DFT results

YbCO<sub>3</sub> in Pmmn by r2SCAN meta-GGA -> r²SCAN bandgap excluding SOC 0.97 eV
A15 V3Pd in Pm-3n, (100) surface, ending in half a plane of V over V2Pd by r2SCAN meta-GGA -> μ<sub>loc</sub> (topmost V atoms) 0.00 Bohr magnetons
Mn-Co-Al compound MnCo<sub>5</sub>Al<sub>2</sub> in P4/mmm by r2SCAN meta-GGA -> mean atomic volume 11.4 Å³/atom
NaAgS in Cmme by DD-RSH-CAM -> theoretical minimum direct band gap 4.373 eV
rock-salt SrTe in Fm-3m by r2SCAN+rVV10 -> mean atomic volume 37.0 Å³/atom
BaRh<sub>2</sub>Ge<sub>4</sub>S<sub>6</sub> in Pbca, vacancy on the rhodium sublattice, in the growth that favours it most by r2SCAN with HSE06 band edges -> formation energy at the VBM for charge state +1 1.62 eV, formation energy at the VBM for charge state 0 2.50 eV, formation energy at the VBM for charge state -1 3.43 eV, formation energy at the VBM for charge state -2 4.88 eV, formation energy at the VBM for charge state -3 6.41 eV
iron cobalt silicide (FeCo<sub>2</sub>Si) in Fm-3m by RPA@PBEsol (remark: doubtful: it includes the strain energy of another functional's geometry) -> heat of formation -0.30 eV per atom [measured: formation enthalpy -154 kJ/mol, or -0.398 eV/atom (powder, 298 K, high-temperature direct synthesis calorimetry)]
Y<sub>2</sub>CuGe<sub>2</sub>O<sub>8</sub> in Cm by r2SCAN meta-GGA -> K/G 2.93, longitudinal wave speed c<sub>L</sub> 5.28 km s⁻¹, v<sub>t</sub> 2.56 km s⁻¹, mean acoustic wave velocity 2.87 km s⁻¹, Debye temperature (Θ<sub>D</sub>) 375 K, minimum lattice contribution to the thermal conductivity 1.1 W/m-K
Ga2Al5As4Bi3 in R3m, on the lattice of Ga2Al5P4Bi3 by DFT (PBEsol) -> bulk modulus B 72 GPa
Ru-In-Pb compound Ru<sub>2</sub>In<sub>3</sub>Pb in Pmna by DFT (PBEsol) -> mean atomic volume 21.3 Å³/atom
rubidium cerium scandium selenide (Rb<sub>3</sub>CeSc<sub>3</sub>Se<sub>8</sub>) in R-3m by r2SCAN+rVV10 shifted to the HSE06 gap -> static refractive index n(0) 2.40, electronic contribution to the dielectric constant 5.74, index of refraction at 589 nm 2.69, birefringence in the long-wavelength limit 0.256, 589 nm birefringence 0.480, direct optical absorption onset E<sub>onset</sub> at 1 μm⁻¹ 2.34 eV
CaPbCdO<sub>2</sub>Br<sub>2</sub> in Cm by SevenNet-l3i5 (machine-learned potential) -> lowest zone-centre optic mode frequency (negative when imaginary) 35.26 cm-1
orthorhombic Ba2ScAlSe5 in Cmc21, No. 36 by r2SCAN+rVV10 -> per-atom electron population of the occupied Ba(5p) states 6.0, centroid of the occupied Ba 5p PDOS (E<sub>VBM</sub> = 0) -12.11 eV, per-atom electron population of the occupied Sc(3d) states 1.6, per-atom electron population of the occupied Al(3p) states 1.7, per-atom electron population of the occupied Se(4p) states 5.0, centroid of the occupied Se 4p PDOS (E<sub>VBM</sub> = 0) -1.70 eV
bcc V by vdW-DF3-opt2 -> mean atomic volume 13.1 Å³/atom [measured: volume 13.88 Å³/atom (diffraction)]
EuCuTeO<sub>6</sub> in P-31c by r2SCAN meta-GGA -> vibrational free energy at 50 K 68 meV per atom, vibrational free energy at 100 K 66 meV per atom, vibrational free energy at 200 K 57 meV per atom, vibrational free energy at 298 K 41 meV per atom, vibrational free energy at 600 K -44 meV per atom, vibrational free energy at 1000 K -212 meV per atom
bismuth aluminum selenide (BiAlSe<sub>3</sub>) in R3m by HSE06+D3 -> lowest zone-centre optic mode frequency (negative when imaginary) 47.22 cm-1